Computed values

compound & symmetry & case & theory & remark & result & observed \\
\hline
ilmenite-type MgSnO3 & R-3 & at 600 K & r2SCAN meta-GGA & - & frequency below which phonons contribute 50% of κ$_L$ in 100 nm grains 94 cm⁻¹; frequency below which phonons contribute 90% of κ$_L$ in 100 nm grains 288 cm⁻¹ & - \\
Ca1 Eu2 O6 Sb1 & P2$_1$/c & - & r2SCAN meta-GGA & - & elastic stiffness C46 5.5 GPa & - \\
P4 Rb4 Ti1 Zr1 & I222 & - & r2SCAN meta-GGA & - & harmonic mean of the directional hole effective masses 0.452 m₀; G$_{VRH}$ 8.89 GPa; aggregate Young's modulus Y (VRH) 23.75 GPa; polycrystalline Poisson's ratio ν (Hill average) 0.336; longitudinal wave speed c$_L$ in a polycrystal 3.459 km/s & - \\
Ag1 Si1 Y1 & P6$_3$mc & cell parameters taken from YAgGe & MS-PBEl & - & electronic DOS in a window of about ±0.2 eV centered on the Fermi energy 0.148 states/eV per atom & - \\
chalcopyrite ZnSnAs$_2$ & I$\bar{4}$2d & - & HSE06 hybrid DFT & - & calculated E$_g$^dir 0.70 eV & band gap 0.7 eV (polycrystal, thermal gap from Arrhenius slope of high-temperature conductivity) \\
C$_4$H$_9$B$_5$La$_2$O$_{15}$ & Cc & - & r²SCAN+rVV10 & - & energy separation between the two highest valence bands 0.00 eV & - \\
KAuF5 & P-1 & - & r2SCAN meta-GGA & - & d$_{NN}$(Au–F) 1.91 Å; d$_{NN}$(K–F) 2.64 Å & - \\
Au1 Cu12 Pd3 & P4/mmm & - & r2SCAN meta-GGA & - & unscreened intraband plasma energy 6.68 eV; unscreened plasma energy (minimum over polarisation directions) 6.53 eV; plasmonic quality factor −ε$_1$/ε$_2$ at 633 nm 0.83; total solar absorptance of an opaque surface 29 %; daylight transmittance of a 10 nm film 31 %; bandwidth of hyperbolic dispersion 0.00 eV & - \\
Ba3 In8 Mg3 & Immm & - & r2SCAN meta-GGA & - & incompressibility 38 GPa & - \\
Ac1 Cs3 Sm2 Te6 & C2/m & - & HSE06 hybrid DFT & 4f levels left out & calculated electronic band gap 2.10 eV & - \\
As2 Pt1 Rb2 & Cmcm & - & r²SCAN + spin-orbit coupling & The undoped crystal's own electrons and holes change the coefficient by 10 μV/K or more up to 10¹⁹ per cm³ at 600 K and up to 10²⁰ at 900 K, and the second set's often at heavier doping and lower temperature too. Those values, of which some even have their sign reversed, hang on the gap, and on giving electrons and holes the same relaxation time. r2SCAN usually makes a gap too narrow & thermopower S (undoped, c direction, 300 K) 844 μV/K; thermopower S (undoped, c direction, 600 K) 486 μV/K; thermopower S (undoped, c direction, 900 K) 351 μV/K & - \\
Cs2 F5 O1 Ru1 Tl1 & I4mm & - & r2SCAN meta-GGA & - & effective mass of electrons along the crystallographic c axis 19 m₀ & - \\
CrSb3S8 & R-3m & sheet, 1 layer & HSE06 hybrid DFT & doubtful: it includes the strain energy of another functional's geometry & formation enthalpy -0.30 eV atom⁻¹ & - \\
MnCoAl2 & P4/mmm & (110) surface, ending in MnCo over 2 Al & r2SCAN meta-GGA & - & work function φ 3.94 eV & - \\
amorphous Si70La30 oxide & - & - & r2SCAN meta-GGA & a learned potential made the glass & energy of formation -3.160 eV atom⁻¹ & - \\
Ti2NbSn & Fm-3m & - & r2SCAN meta-GGA & - & weighted surface energy of the Wulff shape 1.86 J m⁻²; degree of flatness of the equilibrium particle shape 1; elongation of the crystal's equilibrium form 1; sphericity of the Wulff shape 0.96; formation energy of a 5 nm nanoparticle -0.034 eV atom⁻¹ & - \\
Hf7Co2As2 & Imm2 & - & r2SCAN meta-GGA & - & formation enthalpy -0.61 eV atom⁻¹ & - \\
Cu3 La1 S3 & P$\bar{3}$1m & T/K = 300 & r2SCAN meta-GGA & - & lattice thermal conductivity along the a axis within a single 100 nm grain 1.3 W/mK; b-axis lattice thermal conductivity of a single 100 nm grain 1.3 W/mK; lattice thermal conductivity κ$_L$ of an individual 100 nm crystallite along the c axis 1.1 W/mK & - \\
Cd1 Cl1 I1 O2 Pb2 & Cm & - & HSE06 hybrid DFT & - & calculated E$_g$ (monolayer) 3.59 eV & - \\
Bi2 Mg1 O4 & C2/m & - & HSE06 hybrid DFT & - & calculated electronic band gap 3.23 eV & - \\
Nb21 S8 & I4/m & Nb_S–S_Nb double antisite, charge: 0 & r2SCAN meta-GGA & - & swap energy ΔE$_{swap}$ for two nearby atoms 2.08 eV & - \\
Heusler Ru2HfSn & Fm-3m & - & r2SCAN meta-GGA & - & d$_{NN}$(Ru–Hf) 2.77 Å; d$_{NN}$(Ru–Sn) 2.77 Å & - \\
ZrS2 & R-3m & - & r²SCAN+rVV10 & - & electron effective mass 0.53 m₀ & - \\
Na2YNpTe4 & P2/m & - & r²SCAN+rVV10 shifted to the HSE06 gap & - & calculated absorption onset relative to the band gap 0.16 eV; direct absorption onset at α = 10 μm⁻¹ 2.24 eV; α$_{dir}$(589 nm) 5.5 per μm; theoretical maximum power conversion efficiency of a 0.5 μm thick solar cell from direct absorption 24.9 % & - \\